r²SCAN+rVV10 run on KSrGeCl5 (C2/c) finished: average partial charge on potassium by Bader partitioning = 0.88 e, average partial charge on strontium by Bader partitioning = 1.63 e, average partial charge on germanium by Bader partitioning = 1.16 e, average partial charge on chlorine by Bader partitioning = -0.73 e
hybrid DFT (HSE06) run on Os1 Si2 (Cmce) finished: theoretical direct band gap = 1.56 eV, theoretical energy gap including spin-orbit interaction = 1.40 eV, theoretical min. direct gap (incl. SOC) = 1.50 eV [experiment: band gap 1.4 eV (thermal activation of high-temperature resistivity)]